[r2SCAN meta-GGA] orthorhombic CoLaSb3 in Pbcm: field gradient Vzz (Co) = 1.73 ×10²¹ V/m², field gradient's asymmetry (Co) = 0.94, quadrupole coupling size (Co) = 17.6 MHz, highest NQR line (Co) = 3.41 MHz
[r2SCAN meta-GGA] tetragonal Fe2YP2 in I4/mmm: field gradient Vzz (Y) = -2.54 ×10²¹ V/m², field gradient's asymmetry (Y) = 0.00, field gradient Vzz (Fe) = -0.75 ×10²¹ V/m², field gradient's asymmetry (Fe) = 0.00, field gradient Vzz (P) = 5.47 ×10²¹ V/m², field gradient's asymmetry (P) = 0.00
[r2SCAN+rVV10] orthorhombic PdTl2Br3Cl in Amm2: field gradient Vzz (Tl) = -3.13 ×10²¹ V/m², field gradient's asymmetry (Tl) = 0.95, field gradient Vzz (Cl) = 15.0 ×10²¹ V/m², field gradient's asymmetry (Cl) = 0.15, quadrupole coupling size (Cl) = 29.6 MHz, highest NQR line (Cl) = 14.8 MHz
[r2SCAN+rVV10] monoclinic C7H5Cl2NS in P2_1/c: field gradient Vzz (N) = -6.41 ×10²¹ V/m², field gradient's asymmetry (N) = 0.44, quadrupole coupling size (N) = 3.17 MHz, highest NQR line (N) = 2.73 MHz, field gradient Vzz (S) = -18.6 ×10²¹ V/m², field gradient's asymmetry (S) = 0.70
[r2SCAN meta-GGA] LaTc4Ge2 in Cmmm: field gradient Vzz (La) = -6.59 ×10²¹ V/m², field gradient's asymmetry (La) = 0.04, quadrupole coupling size (La) = 32.8 MHz, highest NQR line (La) = 7.04 MHz, field gradient Vzz (Ge) = 7.34 ×10²¹ V/m², field gradient's asymmetry (Ge) = 0.06
[r2SCAN meta-GGA] orthorhombic ZnIrNi2 in Pmm2: field gradient Vzz (Zn) = 3.33 ×10²¹ V/m², field gradient's asymmetry (Zn) = 0.46, quadrupole coupling size (Zn) = 9.81 MHz, highest NQR line (Zn) = 2.83 MHz
[r2SCAN meta-GGA] hexagonal Ga2ZnZr6 in P-62m: field gradient Vzz (Zn) = 2.55 ×10²¹ V/m², field gradient's asymmetry (Zn) = 0.05, quadrupole coupling size (Zn) = 7.52 MHz, highest NQR line (Zn) = 2.25 MHz, field gradient Vzz (Ga) = 6.86 ×10²¹ V/m², field gradient's asymmetry (Ga) = 0.01
[r2SCAN meta-GGA] trigonal Ga2Zn2MgBa in P-3m1: field gradient Vzz (Ba) = -4.38 ×10²¹ V/m², field gradient's asymmetry (Ba) = 0.00, quadrupole coupling size (Ba) = 25.0 MHz, highest NQR line (Ba) = 12.5 MHz, field gradient Vzz (Mg) = 0.10 ×10²¹ V/m², field gradient's asymmetry (Mg) = 0.00
[r2SCAN meta-GGA] Co2NiSi2 in P4/mbm: field gradient Vzz (Co) = -1.61 ×10²¹ V/m², field gradient's asymmetry (Co) = 0.03, quadrupole coupling size (Co) = 16.4 MHz, highest NQR line (Co) = 3.51 MHz, field gradient Vzz (Ni) = -3.87 ×10²¹ V/m², field gradient's asymmetry (Ni) = 0.00
[r2SCAN meta-GGA] Mg4IrZn in I4/mcm: field gradient Vzz (Mg) = -2.43 ×10²¹ V/m², field gradient's asymmetry (Mg) = 0.98, quadrupole coupling size (Mg) = 11.7 MHz, highest NQR line (Mg) = 3.10 MHz, field gradient Vzz (Zn) = -9.84 ×10²¹ V/m², field gradient's asymmetry (Zn) = 0.00
[r2SCAN+U] monoclinic Li4MnCr3P4O16 in Pm: field gradient Vzz (Mn) = 4.44 ×10²¹ V/m², field gradient's asymmetry (Mn) = 0.05, quadrupole coupling size (Mn) = 35.5 MHz, highest NQR line (Mn) = 10.6 MHz
[r2SCAN+rVV10] CaIn2As in Amm2: field gradient Vzz (Ca) = 3.48 ×10²¹ V/m², field gradient's asymmetry (Ca) = 0.00, quadrupole coupling size (Ca) = 3.43 MHz, highest NQR line (Ca) = 0.735 MHz, field gradient Vzz (As) = 16.1 ×10²¹ V/m², field gradient's asymmetry (As) = 0.68
[r2SCAN meta-GGA] monoclinic BiAgPd3 in P2_1/m: field gradient Vzz (Ag) = 2.29 ×10²¹ V/m², field gradient's asymmetry (Ag) = 0.68, field gradient Vzz (Bi) = 10.3 ×10²¹ V/m², field gradient's asymmetry (Bi) = 0.59, quadrupole coupling size (Bi) = 105 MHz, highest NQR line (Bi) = 17.0 MHz
[r2SCAN+rVV10] trigonal Cd2BaP2 in P-3m1: field gradient Vzz (P) = -1.01 ×10²¹ V/m², field gradient's asymmetry (P) = 0.00
[r2SCAN meta-GGA] La3Co2Cu in P21/c: field gradient Vzz (Cu) = -7.90 ×10²¹ V/m², field gradient's asymmetry (Cu) = 0.34, quadrupole coupling size (Cu) = 42.0 MHz, highest NQR line (Cu) = 21.4 MHz
[r2SCAN meta-GGA] BaIn5 in Cmmm: field gradient Vzz (Ba) = -2.12 ×10²¹ V/m², field gradient's asymmetry (Ba) = 0.70, quadrupole coupling size (Ba) = 12.1 MHz, highest NQR line (Ba) = 6.53 MHz
[r2SCAN meta-GGA] cubic Ga2Pd6Ca3 in Im-3m: field gradient Vzz (Ca) = 3.12 ×10²¹ V/m², field gradient's asymmetry (Ca) = 0.00, quadrupole coupling size (Ca) = 3.08 MHz, highest NQR line (Ca) = 0.661 MHz, field gradient Vzz (Pd) = 9.91 ×10²¹ V/m², field gradient's asymmetry (Pd) = 0.43
[r2SCAN meta-GGA] hexagonal LaF3 (lanthanum fluoride) in P6_3/mmc: field gradient Vzz (La) = -2.35 ×10²¹ V/m², field gradient's asymmetry (La) = 0.00, quadrupole coupling size (La) = 11.7 MHz, highest NQR line (La) = 2.51 MHz; vs expt.: LaF3 (P-3c1): field gradient asymmetry 0.82 (for La, by nuclear magnetic resonance, on a powder), quadrupole coupling 15.9 MHz (for La, for ¹³⁹La, by nuclear magnetic resonance, on a powder)
[r2SCAN+rVV10] monoclinic C9H4FeN2O4 in P2_1/c: field gradient Vzz (Fe) = 19.8 ×10²¹ V/m², field gradient's asymmetry (Fe) = 0.30
[r2SCAN meta-GGA] orthorhombic InBa2TlO5 in Ima2: field gradient Vzz (Tl) = -27.2 ×10²¹ V/m², field gradient's asymmetry (Tl) = 0.29, field gradient Vzz (Ba) = -6.80 ×10²¹ V/m², field gradient's asymmetry (Ba) = 0.73, quadrupole coupling size (Ba) = 38.8 MHz, highest NQR line (Ba) = 21.1 MHz
[r2SCAN meta-GGA] Ca2Pt2Zn15 in R-3m: field gradient Vzz (Ca) = -1.03 ×10²¹ V/m², field gradient's asymmetry (Ca) = 0.00, quadrupole coupling size (Ca) = 1.01 MHz, highest NQR line (Ca) = 0.217 MHz
[r2SCAN meta-GGA] Ba2RhPdZn6 in Fm-3m: field gradient Vzz (Ba) = 0.00 ×10²¹ V/m², field gradient Vzz (Rh) = 0.00 ×10²¹ V/m², field gradient Vzz (Pd) = 0.00 ×10²¹ V/m², field gradient Vzz (Zn) = -12.9 ×10²¹ V/m², field gradient's asymmetry (Zn) = 0.00, quadrupole coupling size (Zn) = 38.0 MHz
[r2SCAN+rVV10] CeP2O6F2 in P-3m1: field gradient Vzz (Ce) = 13.5 ×10²¹ V/m², field gradient's asymmetry (Ce) = 0.00, field gradient Vzz (P) = 5.91 ×10²¹ V/m², field gradient's asymmetry (P) = 0.00, field gradient Vzz (O) = 8.85 ×10²¹ V/m², field gradient's asymmetry (O) = 0.15
[r2SCAN meta-GGA] Ag2CO3 in P21/m: field gradient Vzz (Ag) = -10.4 ×10²¹ V/m², field gradient's asymmetry (Ag) = 0.79, field gradient Vzz (C) = 2.63 ×10²¹ V/m², field gradient's asymmetry (C) = 0.15